Simulation summary

[r²SCAN] Au7Ga2 (space group P-62m): mean net atomic charge of Au from Bader analysis = -0.21 e, mean net atomic charge of Ga from Bader analysis = 0.73 e
[r²SCAN] Fe5Co (space group Cmmm), (151) surface: work function φ = 4.44 eV
[r²SCAN] rhombohedral ordered Ba₀.₅Sr₀.₅F₂ (space group R3̄m): G-modulus = 28.5 GPa, Young's modulus E = 74.9 GPa, Poisson's ratio = 0.31, crystal density = 4.63 g/cm^3, bulk modulus = 66.8 GPa, universal anisotropy index (5G_V/GR + KV/KR − 6) = 0.03
[r2SCAN+rVV10] monoclinic Rb₂YNpSe₄ (space group P2/m): neptunium site moment = 3.74 μB
[r²SCAN] orthorhombic Y₂S₂Se (space group Immm), lattice fixed to that of Sc₂S₂Se: mean distance to the closest neighbouring atom = 2.590 Å, average nearest-neighbor distance at the 6-coordinate Y site = 2.645 Å
[PBEsol] polar orthorhombic zirconium(IV) oxide, (010) plane strained biaxially by +3%, remaining dimensions unchanged: orientationally averaged effective hole mass (harmonic average) = 2.162 mₑ, E(ε) − E(0) = 25.66 meV/atom, avg. in-plane stress (+ = tension) = 11.22 GPa
[r²SCAN] tetragonal Ta₈V₈Fe₅Co₃ (space group P422): formation energy = 0.06 eV per atom
[r²SCAN] cubic ordered W₀.₅Mo₀.₅ (space group Fd3̄m): phonon cutoff energy = 32 meV
[r²SCAN] tetragonal Ta₄NiGa (space group P4/mcc): plasma frequency ωp = 2.46 eV, root-mean-square Fermi velocity = 2.85 ×10⁵ m/s, ρλ = 25.2 ×10⁻¹⁶ Ω m², minimum plasma frequency = 2.11 eV, Drude plasma energy (maximum over directions) = 3.04 eV, resistivity scaling figure of merit ρλ for the best axis = 17.7 ×10⁻¹⁶ Ω m²
[MS0] rhombohedral aluminium monoxycarbide (Al₂CO) (space group R3̄m): atomic volume = 9.9 Å³/atom
[r²SCAN] cubic MgNiAgIn (space group F4̄3m): formation energy = -0.12 eV per atom
[r2SCAN+rVV10] triclinic ZnGa₂Te₂Se₂ (space group P1), at T = 600 K: ω at 50% κph accumulation (100 nm grains) = 43 1/cm, ω at 90% κph accumulation (100 nm grains) = 78 1/cm
[r²SCAN] hexagonal CeRu₃Si₂ (space group P6/mmm): B0 = 183 GPa
[HSE06] tetragonal NdMn₂Si₂ (space group I4/mmm), Si 2p3/2 core electrons: binding energy relative to the Fermi level = 98.68 eV
[r2SCAN+U] monoclinic Sr₂PbMnO₆ (space group P2₁/c): calculated electronic band gap = 1.01 eV
[r²SCAN] orthorhombic CaPdGa₂Al (space group Imm2): ħω_p (intraband, unscreened) = 6.05 eV, minimum Drude plasma frequency over polarization directions = 5.85 eV, position of the lowest plasmon resonance = 13.39 eV, plasmonic figure of merit −ε′/ε″ at 633 nm = 0.49, solar energy absorption of an opaque layer = 35 %, visible light transmittance of a 10 nm film = 27 %
[r2SCAN+U] NaFeCr2O8 (space group C2/m): hole effective mass along the b axis = 1.7 mₑ, effective mass of holes at an angle of 10° to [101̄] = 2.6 mₑ, effective mass of holes at an angle of 23° to [101] = 14 mₑ
[r2SCAN+U] monoclinic bismuth chromite, at T = 600 K: phonon frequency below which 50% of the heat is carried = 47 1/cm, phonon frequency below which 90% of the heat is carried = 273 1/cm
[r²SCAN] Sr3Cu4Si2 (space group C2/m): reflectance at a wavelength of 450 nm = 50 %, reflectance at a wavelength of 550 nm = 55 %, reflectance at a wavelength of 633 nm = 57 %, reflectance at a wavelength of 650 nm = 58 %
[r2SCAN+U] BaNiNpO6 (space group C2), at 600 K: median MFP of heat-carrying phonons = 8.0 nm, median vg (heat carriers) = 2.2 km/s, median lifetime of heat-carrying phonons = 3.5 ps
[r2SCAN+rVV10] tetragonal In₄AsSe₃ (space group I4/mmm): plasma frequency ωp = 6.22 eV, root-mean-square Fermi velocity = 10.4 ×10⁵ m/s, ρλ = 13.6 ×10⁻¹⁶ Ω m², minimum plasma frequency = 5.91 eV, Drude plasma energy (maximum over directions) = 6.37 eV, resistivity scaling figure of merit ρλ for the best axis = 12.8 ×10⁻¹⁶ Ω m²
[r²SCAN] Zn2SiO4 (space group Fd-3m): crystal density = 5.482 g/cm^3, mean distance to the closest neighbouring atom = 1.785 Å, cell length a = 8.143 Å, average nearest-neighbor distance at the 4-coordinate Si site = 1.660 Å [lab value: Zn2SiO4 (willemite, R-3): density = 4 g/cm³]
[HSE06] monoclinic YWN₃ (space group C2/c): calculated min. direct gap = 3.55 eV, calculated electronic band gap Eg with SOC included = 3.37 eV
[HSE06 + spin-orbit coupling] InGaAs (93.75% In)/InAsP (18.75% P) heterojunction, (001) orientation, at the in-plane lattice constant of GaSb: conduction band offset ΔEc (positive if lower in In₀.₉₃₇₅Ga₀.₀₆₂₅As) = 0.090 eV, valence band offset ΔEv (positive if lower in InAs₀.₈₁₂₅P₀.₁₈₇₅) = 0.063 eV, calculated Eg(In₀.₉₃₇₅Ga₀.₀₆₂₅As) = 0.241 eV, calculated Eg(InAs₀.₈₁₂₅P₀.₁₈₇₅) = 0.393 eV
[r²SCAN] monoclinic AuAlS₂ (space group C2/c): 5d orbital population per Au atom (occupied states) = 9.6, Au 5d-band center vs. VBM (occupied states) = -3.43 eV, 3p orbital population per Al atom (occupied states) = 1.7, 3p orbital population per S atom (occupied states) = 4.7, S 3p-band center vs. VBM (occupied states) = -3.88 eV
[r²SCAN] cubic TaRh₂Zn (space group Fm3̄m): ħω_p (intraband, unscreened) = 3.87 eV, position of the lowest plasmon resonance = 15.91 eV, solar energy absorption of an opaque layer = 50 %, visible light transmittance of a 10 nm film = 32 %, average interband ε₂ between 800 and 2500 nm = 28
[r2SCAN+U] Tl2Ni2TeO6 (space group C2/m): hole eff. mass (20° from a) = 0.58 mₑ, hole effective mass along the b axis = 1.2 mₑ, hole mass 20° off the ab-plane normal = 1.6 mₑ
[r²SCAN] orthorhombic TaNb₅ (space group Cmmm), (110) surface plane, top layer Nb, then Nb, Nb and Ta: work function φ = 3.87 eV
[r²SCAN] monoclinic AcAsS (space group P2₁/m): G-modulus = 40 GPa, Young's modulus E = 100 GPa
[r²SCAN] orthorhombic Y₃Ni₆Sn₅ (space group Immm): interband part of Im ε(ω) at a photon energy of 0.5 eV = 56, interband part of Im ε(ω) at a photon energy of 0.75 eV = 41, interband part of Im ε(ω) at a photon energy of 1 eV = 32, interband part of Im ε(ω) at a photon energy of 1.25 eV = 26, interband part of Im ε(ω) at a photon energy of 1.5 eV = 18, interband part of Im ε(ω) at a photon energy of 2 eV = 13
[r²SCAN] tetragonal Ca₂NbPt₄Ge₃ (space group P4̄m2): resistivity × MFP, worst axis = 28.3 ×10⁻¹⁶ Ω m²
[r²SCAN] tetragonal BaAuSn₃ (space group I4mm): atomic volume = 28.6 Å³/atom [lab value: volume = 27.75 Å³/atom (293 K, diffraction)]